Crystal  Symmetry  Case  Method  Remark  Result  experimental value
NaAsSe2  Pbca, orthorhombic  -  rVV10  -  unit-cell parameter a 5.896 Å; cell parameter along the b axis 24.253 Å; length of lattice vector c 11.858 Å  a = 5.83, b = 24.27, c = 11.82 Å (diffraction, on the paper's own axes)
Mg2Pd6Ag  P42/mnm, tetragonal  -  r2SCAN+DMFT at 600 K with a fixed double counting  -  magnetic-ion share of the DMFT DOS at the gap edge where that share is smaller (0 if gapless or if a wide band sets the gap) 0.00 %  -
CaLaNiSi  R3m, rhombohedral  -  r2SCAN+rVV10  metallic, and in good metals electrons carry most of the heat  Pugh's ratio B/G 2.60; speed of longitudinal sound waves 3.56 km s⁻¹; shear wave velocity 1.80 km s⁻¹; vm 2.01 km s⁻¹; Debye temperature 200 K; κ_min 0.44 W/mK  -
(131) Ba5SrO6 surface  C2/m, monoclinic  -  DFT-r2SCAN  -  VBM depth below vacuum 3.19 eV  -
(10-10) Nb3Se4 surface  P63/m, hexagonal  top layer Nb, then Se and, on the other side, top layer Se, then 2 Se  DFT-r2SCAN  -  avg. surface energy γs 0.63 J m⁻²; mean tensile surface stress averaged over in-plane directions 0.9 N/m  -
NpAl4  C2/c, monoclinic  nickel on the aluminum site (12-fold site), 1 in 24  BEEF-vdW  not the ground state; doubtful  total magnetic moment per cell 24.15 μ_B  -
V2PdAsS4  P-3m1  -  DFT-PBEsol  without LO-TO splitting  highest phonon wavenumber at q = 0 (without LO–TO splitting) 521 cm^-1  -
AgCoF6  P-1, triclinic  -  r2SCAN+U+rVV10  -  phonon cutoff frequency 700 cm^-1; zone-center wavenumber νLO of the highest longitudinal mode 699 cm^-1; DOS-weighted average phonon frequency ωav 283 cm^-1; ΘD from the first moment of the phonon DOS 544 K; widest phononic band gap 66 cm^-1; E_ZPE 52.7 meV/atom  -
Cu2AgAu2  P4/mbm, tetragonal  -  DFT-r2SCAN  -  shortest Cu–Cu distance 2.52 Å; dNN(Cu–Au) 2.57 Å; shortest Ag–Ag distance 2.86 Å  -
LaY7O12  C2/c, monoclinic  -  DFT-HSE06  -  calculated band-gap energy 5.57 eV  -
K2MoOF5  I4mm  -  DFT-HSE06  -  crystal density 2.970 g/cm3; average distance from each atom to its closest neighbor 2.099 Å  -
Ta3W  P4/mmm, tetragonal  -  DFT-r2SCAN  -  wavelength at the reflectance minimum 580 nm; reflectivity at the dip wavelength 44 %  -
Sr4ScMoO8  P2/m, monoclinic  -  r2SCAN+U  -  energy above the hull (EAH) 7 meV/atom; crystal density 5.09 g/cm3  -
RbP15  P-1, triclinic  -  r2SCAN+rVV10 shifted to the HSE06 gap  -  calculated onset energy in excess of the band gap Eg 0.33 eV; E_onset (direct absorption, α = 10/μm) 2.60 eV; direct-transition absorption coefficient α(589 nm) 0.00 per μm; theoretical maximum power conversion efficiency of a 0.5 μm thick solar cell from direct absorption 14.0 %  -
Al–Y–O glass (31.6 at.% Al, 8.4 at.% Y and 60 at.% O)  -  -  r2SCAN+rVV10  a learned potential made the glass  volumetric mass density 3.64 g/cm3  -
C11H12Cl4CuN2  C2/c  -  r2SCAN+rVV10  -  energy above the hull (EAH) 210 meV/atom; E_coh 4.59 eV/atom; crystal density 1.83 g/cm3  -